Calculated properties

crystal & space group & method & result & experiment \\
\hline
trigonal copper monoselenide & P-3m1 & DFT-PBE & volume per atom 21 Å^3/atom & CuSe (P63/mmc): volume = 19.31 Å³/atom (diffraction) \\
Ba2NiUO6 & Fm-3m & DFT (r2SCAN) & density ρ 7.66 g cm⁻³; cohesive energy (E_coh) 6.07 eV per atom & - \\
orthorhombic Ba3Rh4 & Immm & DFT (r2SCAN) & maximum local magnetic moment 0.48 μ_B; spontaneous magnetization 0.00 T; absolute spin polarisation at the Fermi level 0.0 %; energetic preference for ferromagnetism over the lowest-lying alternative ordering -1.4 meV per magnetic atom & - \\
cubic HgGe3Te4 & Pm-3m & r2SCAN+rVV10, from the optical spectrum & ωp,intra 2.13 eV & - \\